Computed values

With r2SCAN, we obtain for MnB4O5N2 (Imm2) a crystallographic density D_x of 3.70 g cm⁻³ and a cohesive energy (E_coh) of 6.27 eV/atom. With r²SCAN+rVV10, we obtain for LiWO3F (C2/m) a computed bandgap of 4.33 eV. With r2SCAN, we obtain for NbBe4C3 (#166) a formation energy of -0.33 eV/atom. With TPSS, we obtain for magnesite (MgCO3) (R-3c) (+0.5% biaxial strain in the (0001) plane) a hole effective mass (harmonic mean over directions) of 3.324 mₑ, a strain energy per atom of 0.288 meV per atom and a mean in-plane stress (negative in compression) of 1.413 GPa. With r²SCAN+rVV10, we obtain for Na2CoS2 (#137) a magnetic moment per atom of 0.00 Bohr magnetons per atom. Calculations on zinc-blende GaN (F-43m) with PBE yield an a-axis length of 4.547 Å, a crystallographic density D_x of 5.917 g cm⁻³, a ⟨d_NN⟩ of 1.969 Å and an average distance d_avg from Ga to the 4 nearest atoms of 1.969 Å. Experiment gives it a = 4.49 Å (zincblende) and a density of 6.095 g/cm³ (zincblende). Calculations on NaPd3SnSi (Imm2) with r²SCAN, for the best-conducting or the mean polarisation yield an energy ħω_pl of the lowest plasma resonance (highest-conductivity or mean polarisation) of 13.23 eV. With r²SCAN+rVV10, we obtain for CsIn3Al2Te8 (C2/m) a bulk modulus of 22 GPa, a shear modulus μ of 13 GPa and a Young's modulus (Y) of 32 GPa. Calculations on Cs2Ge2I3Br3 (#160) with r²SCAN+rVV10 yield a magnetic moment per atom of 0.00 Bohr magnetons per atom. With PBEsol, we obtain for LiScS2 (#166) (+2.25% [1-100] uniaxial strain, lateral dimensions fixed) a computed bandgap of 1.37 eV. Calculations on TiSiO4 (#152) with r²SCAN+U yield a crystallographic density D_x of 2.52 g cm⁻³ and an energy relative to competing phases of 86 meV per atom. With r2SCAN, we obtain for Cs2H17 (#25) a crystallographic density D_x of 1.22 g cm⁻³, an energy relative to competing phases of 16 meV per atom and a cohesive energy (E_coh) of 2.20 eV/atom. With PBEsol, we obtain for O3-NaScO2 a volume of 11.5 Å3/atom. Measurements on NaScO2 (R-3m) find a volume of 11.77 Å³/atom (diffraction). Calculations on KTl2LuF6 (#225) with HSE06 yield a magnetic moment per atom of 0.00 Bohr magnetons per atom. Calculations on LiRu2As (#225) with r2SCAN yield a lowest principal plasma energy of 7.52 eV, a flat-surface solar absorptance of 34 %, a plasmonic quality factor −ε_1/ε_2 at 633 nm of 0.00, a reflectivity at 633 nm of 24 %, a visible light transmission (VLT) at 10 nm film thickness of 42 % and a ΔR between polarizations at 633 nm of 0 points. Calculations on Co2Mn3F10 (#12) with r²SCAN+U yield a crystallographic density D_x of 4.19 g cm⁻³ and an energy relative to competing phases of 22 meV per atom.